crystal & space group & system & functional & remark & result & measured \\
\hline
wurtzite BeTe & P63mc & - & r²SCAN & - & Bader volume averaged over Be sites 3.0 Å^3; Bader volume averaged over Te sites 42.3 Å^3 & - \\
SnAu$_{3}$Ca$_{3}$ & C2/m & - & r²SCAN & - & Ca 3d partial density of states at the Fermi level per eV per Ca atom 0.39; Au 5d partial density of states at the Fermi level per eV per Au atom 0.067; Sn 5s partial density of states at the Fermi level per eV per Sn atom 0.044; Sn 5p partial density of states at the Fermi level per eV per Sn atom 0.79 & - \\
hafnium zirconate (HfZrO$_{4}$) & Cmmm & missing O atom, 4j site at (0, 0.19, 0.5) & DD-RSH-CAM & further charges may be stable & trap level E$_{t}$ − E$_{v}$ (+/2+) 4.34 eV; trap depth E$_{c}$ − E$_{t}$ (+/2+) 2.11 eV; trap level E$_{t}$ − E$_{v}$ (0/+) 4.94 eV; trap depth E$_{c}$ − E$_{t}$ (0/+) 1.50 eV & - \\
Ba$_{2}$Cu$_{3}$CmO$_{6}$ & P4/mmm & - & r²SCAN & - & Cm-site μ$_{spin}$ magnitude (incl. SO coupling) 6.29 μ_B & - \\
Ni$_{4}$YSi & Cmmm & (2 0 1) surface plane, ISPIN = 1 & r²SCAN & - & work function 4.2 eV & - \\
Sc4ZrN2 & Immm & - & r²SCAN & - & calculated bandgap 0.0 eV & - \\
aluminium orthovanadate (AlVO$_{4}$) & P-1 & F-for-O substitution, 2i site at (0.25, 0.8, 0.53), under the growth conditions most favorable for the defect & r2SCAN with HSE06 band edges & further charges may be stable & defect formation energy of the +1 charge state for E$_{F}$ at the valence band edge -1.90 eV; defect formation energy of the 0 charge state for E$_{F}$ at the valence band edge 0.92 eV & - \\
orthorhombic BeSiN2 & Pna21 & - & r²SCAN & - & electron band mass 0.49 m_e & - \\
InPd$_{2}$Hf & P4/mmm & under uniaxial strain of +1.5% in the [100] direction, other dimensions fixed & r²SCAN & - & lowest optical-branch frequency at the BZ center (negative for an imaginary mode) 79.01 cm^-1 & - \\
Al$_{2}$AgZr$_{2}$ & P4/mbm & - & r²SCAN & - & mean Bader charge on zirconium atoms 1.20 e; mean Bader charge on silver atoms -1.92 e; mean Bader charge on aluminum atoms -0.24 e & - \\
PbXe$_{3}$F$_{18}$P$_{2}$ & C2/m & - & HSE06 & - & calculated minimum direct band gap 4.40 eV; calculated band gap with SOC 4.28 eV; calculated smallest direct gap including spin–orbit coupling (SOC) 4.30 eV & - \\
GaCa$_{3}$ & P4$_{2}$/n & - & r²SCAN & - & electric field gradient V$_{zz}$ at Ga -3.66 ×10²¹ V/m²; η of the EFG at Ga 0.20; Ga quadrupolar coupling constant C$_{Q}$ (absolute value) 15.1 MHz; highest Ga NQR frequency 7.62 MHz & - \\
AgGaAl4S8 & P-42m & at 300 K & r²SCAN & - & median mean free path of heat-carrying phonons 17 nm; median group velocity v$_{g}$ of the heat carriers 2.1 km s⁻¹; median heat-carrier lifetime 8.3 ps & - \\
AuPt & R-3m & - & LDA (VWN) & - & DOS near E$_{F}$ (about ±0.2 eV) 0.612 states/eV per atom; mean Fermi velocity ⟨v$_{F}$⟩ 6.277 10⁵ m/s & - \\
uranyl dihydroxide (UO$_{2}$(OH)$_{2}$) & Cmce & (1 1 1) surface plane, top layer H, then O, from the bulk band edges & r2SCAN+rVV10 & - & surface EA 4.8 eV & - \\
rock-salt strontium monoxide & - & uniaxial [111] strain of -0.8% & GGA-PBEsol & - & volume per atom 17 Å3/atom & unstrained SrO (Fm-3m): volume 17.19 Å³/atom (298 K, diffraction) \\